Calculated properties

With r2SCAN+rVV10, we obtain for Pt3Sn(111) on PtSi(011) (MnP structure) an interlayer distance at the interface of 1.69 Å. Calculations on TiVMoMn (space group F-43m, cubic) with r2SCAN yield a perceptual lightness L* of 78, a redness (a*) of 3, a CIELAB b* of -1 and a chroma C* of 3. Calculations on ordered Rb<sub>0.5</sub>K<sub>0.5</sub>ScS<sub>2</sub> (space group P-6m2, hexagonal) with PBEsol yield an average volume per atom of 22.8 Å³/atom. Calculations on substitutional Ir on the Co site in RuCo<sub>2</sub>CuAl<sub>4</sub> (space group C2/m, monoclinic) (1 in 8) with r2SCAN yield an a-axis lattice constant of 5.609 Å, a length of lattice vector b of 5.606 Å, a unit-cell parameter c of 6.879 Å, an average nearest-neighbor distance at the 8-coordinate dopant site of 2.520 Å and an atomic volume change ΔΩ/Ω<sub>0</sub> of 1.330 %. Calculations on O on F's site in rutile MgF2 (space group P42/mnm) with r2SCAN with HSE06 band edges yield a 300 K emission peak width (FWHM) for capture of a VBM hole by the -1 charge state of 0.86 eV. Calculations on Ag2CdIBr3 (space group P1) with HSE06 yield a calculated minimum vertical gap between the valence and conduction bands of 2.85 eV, a calculated E<sub>gap</sub> with SO coupling of 2.69 eV and a calculated lowest direct bandgap including spin-orbit interaction of 2.69 eV. With r2SCAN+rVV10, we obtain for the thortveitite-type Y<sub>2</sub>Si<sub>2</sub>O<sub>7</sub> (110)–Rh (111) interface an interlayer distance at the interface of 2.16 Å. Calculations on Pd<sub>5</sub>AgZn<sub>6</sub> (space group Cmmm, orthorhombic) with r2SCAN yield an average volume of palladium atoms by Bader partitioning of 16.8 Å^3, an average volume of silver atoms by Bader partitioning of 16.4 Å^3 and an average volume of zinc atoms by Bader partitioning of 11.6 Å^3. With r2SCAN, we obtain for a (201)-oriented Nb<sub>2</sub>FeB<sub>2</sub> surface (space group P4/mbm, tetragonal) (B termination above Nb) a surface energy per unit area of 3.01 J m-2. Calculations on C<sub>7</sub>H<sub>8</sub>O<sub>9</sub>PbS (space group P-1, triclinic) with HSE06 yield a calculated energy band gap of 4.27 eV. Calculations on FeTe (space group Cmme, orthorhombic) with r2SCAN+rVV10 yield a vibrational contribution to the free energy at 50 K of 26 meV atom⁻¹, a vibrational contribution to the free energy at 100 K of 21 meV atom⁻¹, a vibrational contribution to the free energy at 200 K of -3 meV atom⁻¹, a vibrational contribution to the free energy at 298 K of -37 meV atom⁻¹, a vibrational contribution to the free energy at 600 K of -186 meV atom⁻¹ and a vibrational contribution to the free energy at 1000 K of -442 meV atom⁻¹. Calculations on BaBiO<sub>2</sub>I (space group Cmcm, orthorhombic) with r2SCAN yield a per-axis rms displacement of Ba atoms from equilibrium at 0 K of 0.039 Å, a per-axis rms displacement of Bi atoms from equilibrium at 0 K of 0.033 Å, a per-axis rms displacement of O atoms from equilibrium at 0 K of 0.061 Å and a per-axis rms displacement of I atoms from equilibrium at 0 K of 0.047 Å. Calculations on GaGeO<sub>3</sub> (space group P-31m, trigonal) (-1.2% uniaxial strain along [11-20]) with r2SCAN yield a static dielectric constant κ of 9.0. Calculations on Cs2MgBr2Cl2 (space group I4/mmm) with r2SCAN yield a net spin moment of 0.00 Bohr magnetons per atom. With r2SCAN, we obtain for PtInSb (space group P4/nmm, tetragonal) an electronic density of states at the Fermi level N(E<sub>F</sub>) of 0.45 per eV per atom. With r2SCAN, we obtain for Ra<sub>3</sub>MgNb<sub>2</sub>O<sub>9</sub> (space group P-3m1, trigonal) an average volume per atom of 14.3 Å³/atom. Calculations on Se<sub>3</sub>S<sub>5</sub> (space group P1, triclinic) with r2SCAN+D3(BJ) yield an electron band mass of 0.67 m_e. Calculations on Mn<sub>2</sub>SnF<sub>6</sub> (space group C2/m, monoclinic) with r2SCAN+U yield a m<sub>e</sub>* (DOS) of 2.1 m_e, a N<sub>c</sub> at 300 K of 7.4e+19 cm⁻³, a separation between the lowest conduction band and the next one of the same spin of 1.22 eV, an effective hole mass of 2.9 m_e, a m<sub>dh</sub>* of 4.4 m_e and a hole effective density of states (Nv) at 300 K of 2.3e+20 cm⁻³. Calculations on Cd2AgSn (space group F-43m) with PET-OMAD-S (machine-learned potential) yield a min. optical phonon freq. at Γ (imag. as negative) of 63.28 cm-1. With r2SCAN, we obtain for CaMg<sub>5</sub>As<sub>4</sub> (space group P-3m1, trigonal) (at 600 K) a lattice thermal conductivity κ<sub>L</sub> of an individual 100 nm crystallite along the a axis of 1.0 W/m-K, a phonon thermal conductivity in the b direction inside one 100 nm grain of 1.0 W/m-K and a lattice contribution to the thermal conductivity along c within one grain of size 100 nm of 0.94 W/m-K. With r2SCAN+U+rVV10, we obtain for MgV<sub>8</sub>O<sub>20</sub> (space group Pm, monoclinic) a net spin moment of 0.07 Bohr magnetons per atom. With r2SCAN, we obtain for TiRhAu<sub>2</sub> (space group P4/nmm, tetragonal) a plasma energy of 4.15 eV, a root-mean-square Fermi velocity of 4.09 ×10⁵ m/s, a resistivity–mean free path product (ρλ) of 12.9 ×10⁻¹⁶ Ω m², a smallest principal plasma frequency of 4.05 eV, a maximum plasma frequency of 4.34 eV and a product of resistivity and electron mean free path along the most favourable axis of 10.6 ×10⁻¹⁶ Ω m². Calculations on Ca<sub>19</sub>Ag<sub>8</sub>N<sub>7</sub> (space group Fm-3m, cubic) with r2SCAN yield a real part ε<sub>1</sub> of the complex permittivity for 633 nm light of -3.0 and an imaginary permittivity ε″ at 633 nm of 16. Calculations on BaSrZnP2 (space group Cmc2_1) with r2SCAN + spin-orbit coupling (remark: The undoped crystal's own electrons and holes change the coefficient by 10 μV/K or more up to 10¹⁸ per cm³ at 900 K, and the second set's often at heavier doping and lower temperature too. Those values hang on the gap, and on giving electrons and holes the same relaxation time. r2SCAN usually makes a gap too narrow. HSE06 gives these bands a gap of 1.28 eV) yield a σ/τ at zero doping and T = 600 K of 0.00049 ×10¹⁸ per Ω m s and a σ/τ at zero doping and T = 900 K of 0.019 ×10¹⁸ per Ω m s. Calculations on AgTaWO<sub>6</sub> (space group R3, rhombohedral) with HSE06 yield an electronic contribution to the dielectric constant of 5.15, a refr. index of 2.27, a linear birefringence of 0.086, a below-gap reflectance of 0.151 and an optical polarizability of 16.1 Å³ per formula unit. Calculations on Dy<sub>5</sub>BS<sub>4</sub> (space group I4/m, tetragonal) with the Hubbard-I limit (on PBEsol, with multiplets scaled to measurement) yield a valency of the f-element ion within the Hubbard-I approximation of 3 and a Hubbard-I charge-transfer energy Δ<sub>CT</sub> (filled bands → f shell) of 2.6 eV. Experimentally, La0.5Ca0.5MnO3 (alloy, orthorhombic perovskite, Pnma) has a bulk modulus of 172 GPa (300 K, synchrotron powder XRD in diamond anvil cell). With r2SCAN+U, we obtain for CaLaMn<sub>2</sub>O<sub>6</sub> (space group Pmn2<sub>1</sub>, orthorhombic) a logarithmic volume derivative of the magnetic moment of 0.46 and a K of 180 GPa. With r2SCAN+rVV10, we obtain for a film of P-62m CaAgP (10-10) on R3m MoS<sub>2</sub> (0001) an ideal work of separation (W<sub>sep</sub>) of 0.71 J m-2, a shortest nearest-neighbor distance across the interface of 2.84 Å and an interfacial dipole of -1.37 eV. With r2SCAN, we obtain for Ca<sub>2</sub>Ni<sub>6</sub>GeC (space group R-3m, rhombohedral) a plasma energy of 2.66 eV, a root-mean-square Fermi velocity of 3.11 ×10⁵ m/s, a resistivity–mean free path product (ρλ) of 23.3 ×10⁻¹⁶ Ω m², a smallest principal plasma frequency of 2.57 eV, a maximum plasma frequency of 2.82 eV and a product of resistivity and electron mean free path along the most favourable axis of 20.7 ×10⁻¹⁶ Ω m². Calculations on TlSO3Cl (space group R-3m) with r2SCAN yield an E above hull of 0.0 meV atom⁻¹, an atomisation energy per atom of 3.69 eV atom⁻¹, a density of 4.71 g/cm³ and a spin-orbit-corrected formation energy per atom of -1.178 eV atom⁻¹. With HSE06, we obtain for Ta<sub>2</sub>AgGa<sub>5</sub> (space group P4/mmm, tetragonal) a calculated energy band gap of 0.00 eV. With r2SCAN+U, we obtain for TlCuGaF<sub>6</sub> (space group C2, monoclinic) an avg. Bader charge (Tl) of 0.94 e, an avg. Bader charge (Cu) of 1.44 e, an avg. Bader charge (Ga) of 2.18 e and an avg. Bader charge (F) of -0.76 e.